Computed values

* CaV2O6 (space group C2/m): DD-r2SCANH computed Eg 5.70 eV
* Pb3Si4C5 (space group P3m1): PBEsol computed Eg 0.00 eV
* W4Te7S (space group Pm), +1.5% biaxial strain in the (001) plane: HSEsol computed Eg 0.00 eV
* Ni5IrGe3 (space group Amm2): HSE06 computed Eg 0.00 eV
* scheelite-type CaMoO4, structure relaxed at the r²SCAN level: G0W0@r2SCAN, plus r2SCAN's shift by spin-orbit coupling computed Eg 5.70 eV [experiment: band gap = 3.87 eV (powder, optical band gap)]
* NaPu2Br6 (space group R3): HSE06 computed Eg 0.93 eV
* SnGe4Si11 (space group F-43m): HSE06 computed Eg 0.80 eV
* Ca7TaSi2N9 (space group P2_1/m): HSE06 computed Eg 3.30 eV
* C6H4ClNO2 (space group P-1), at a pressure of 3 GPa: HISS computed Eg 4.65 eV
* Ba4SnS5 (space group I4): HSE06 computed Eg 2.53 eV
* Zn2PI (space group I-42d): HSE06 computed Eg 2.90 eV
* InAl3P4 (space group Amm2), at a pressure of 3 GPa: vdW-DF3-opt2 computed Eg 1.28 eV